According to DFT (r2SCAN), Na2PdP (space group Cmcm, No. 63) has a Pd local moment of 0.12 μB and a P local moment of 0.11 μB.
According to r²SCAN+rVV10, CaAu2GeSe2S2 (space group C2, No. 5) (remark: elastically unstable) has a mass per unit volume of 6.17 g/cc.
According to DFT (r2SCAN), B2 CsI has an average volume per atom of 49.1 Å3/atom. In experiments on CsI (Pm-3m), the volume is 47.62 Å³/atom (diffraction).
At the DFT (r2SCAN) level, Hf6NiAs2 (space group P-62m, No. 189) shows a mean Bader basin volume V_Bader of Hf of 16.9 Å³, a mean Bader basin volume V_Bader of Ni of 19.1 Å³ and a mean Bader basin volume V_Bader of As of 23.9 Å³.
At the DFT (r2SCAN) level, MgZrAuAg (space group F-43m) shows an E_f of -0.42 eV per atom.
At the r²SCAN+rVV10 level, BiGaAl2S6 (space group C2/c, No. 15) shows a mean Bader basin volume V_Bader of Bi of 23.5 Å³, a mean Bader basin volume V_Bader of Ga of 12.9 Å³, a mean Bader basin volume V_Bader of Al of 5.3 Å³ and a mean Bader basin volume V_Bader of S of 32.6 Å³.
According to DFT (r2SCAN), LaPtAs (space group P63/mmc) has an absorption cross section per unit volume of a small sphere in water from 400 to 700 nm of 12 μm²/μm³ and an absorption cross section per unit volume of a small sphere in water from 700 to 1350 nm of 3.7 μm²/μm³.
At the r²SCAN with spin–orbit coupling level, negative charge carriers (e⁻) in PbSO4 (space group Pnma, No. 62) shows a peak τ-scaled power factor σS²/τ at 300 K of 14 ×10¹⁰ W/(m K² s), a peak τ-scaled power factor σS²/τ at 600 K of 23 ×10¹⁰ W/(m K² s) and a peak τ-scaled power factor σS²/τ at 900 K of 27 ×10¹⁰ W/(m K² s).
At the AM05 level, In3BNSb3 (space group R3m, No. 160) shows a N(E) within ~0.2 eV of E_F of 0.283 states/eV per atom.
According to r²SCAN+D3(BJ)-ATM, Fr2CuAgTiSe4 (space group C222) has a lowest zone-center optical phonon frequency (negative if imaginary) of 25.97 1/cm, an average ε_∞ of 5.385 and a long-wavelength refractive index n_∞ averaged over polarisation directions of 2.321.
At the r²SCAN+rVV10 level, δ-GeS2 shows a Ge 4s orbital occupancy per atom of 1.2, a centre of gravity of the occupied Ge 4s states with respect to the top of the valence band of -9.90 eV, a Ge 4p orbital occupancy per atom of 2.2, a S 3p orbital occupancy per atom of 4.5 and a centre of gravity of the occupied S 3p states with respect to the top of the valence band of -2.20 eV.
At the DFT (r2SCAN) level, Na3FeH7 (space group P4_2/mnm, No. 136) shows a Fe-site V_zz of -6.97 ×10²¹ V/m² and an EFG asymmetry parameter η at the Fe site of 0.23.
According to r²SCAN with HSE06 band edges, the Ag vacancy (V_Ag) in AgCuAl2O4 (space group P-6m2, No. 187) (in the growth regime where the defect forms most readily) (remark: further charges may be stable) has a midgap formation energy of 0.12 eV.
At the DFT (r2SCAN) level, HfV2Co (space group P2_1/m, No. 11) shows a calculated band gap E_g of 0.00 eV.
According to r²SCAN with hybrid band edges, a-B0.7Hf0.3O1.65/GaN (remark: a learned potential made the glass) has a valence-band offset ΔE_v (barrier for holes from GaN into B0.7Hf0.3O1.65) of 1.821 eV.
According to r²SCAN with HSE06 band edges, antisite Si on the Cu sublattice (Si_Cu) in Tb3CuSiSe7 (space group P6_3, No. 173) (remark: further charges may be stable) has a number of singly occupied orbitals in the +2 charge state of 1, a number of singly occupied orbitals in the +1 charge state of 0.00 and a number of singly occupied orbitals in the -1 charge state of 0.00.
According to r²SCAN+rVV10, YAuTe2 (space group R3m, No. 160) (absolute temperature 300 K) has a cubic anharmonicity of the forces at classical thermal amplitudes as a percentage of the harmonic term of 24, a percentage contribution of four-phonon processes to the scattering of heat-carrying phonons of 28 and a coherence contribution to lattice thermal conductivity in percent of 7.
According to DFT (r2SCAN), SrNbSb2 (space group R-3m) has a mass per unit volume of 6.258 g/cc, an average nearest-neighbor distance ⟨d_NN⟩ of 2.963 Å, an a-axis lattice constant of 4.100 Å, a lattice parameter c of 23.19 Å and an average nearest-neighbor distance at the 6-coordinate Nb site of 2.861 Å.
According to DFT (r2SCAN), YZr3Co8 (space group R3m, No. 160) has a K_0 of 151 GPa.
At the r²SCAN with spin–orbit coupling level, electrons in YGa2BO6 (space group C2/c) shows a Seebeck coefficient at 900 K and a carrier concentration of 1e+18 cm⁻³ of -541 uV/K, a Seebeck coefficient at 900 K and a carrier concentration of 1e+19 cm⁻³ of -344 uV/K and a Seebeck coefficient at 900 K and a carrier concentration of 1e+20 cm⁻³ of -162 uV/K.
At the DD-r²SCANH level, CaZnOTe (space group P63mc) (on the lattice of SrZnOTe) shows a calculated band gap E_g of 2.95 eV.
At the DFT (r2SCAN) level, Zr2Cu (space group I4/mmm) shows a percentage change in lattice constant a for a volume change of 1% of 0.33 and a linear strain along c (%) per 1% increase in volume of 0.35.
At the r²SCAN+rVV10 level, Sc3SBr4Cl3 (space group P3m1, No. 156) shows a ΔE(VB1–VB2) of 0.00 eV.
At the DFT (r2SCAN) level, Ta3Cr3C (space group Fd-3m, No. 227) shows an E_f of -0.21 eV per atom.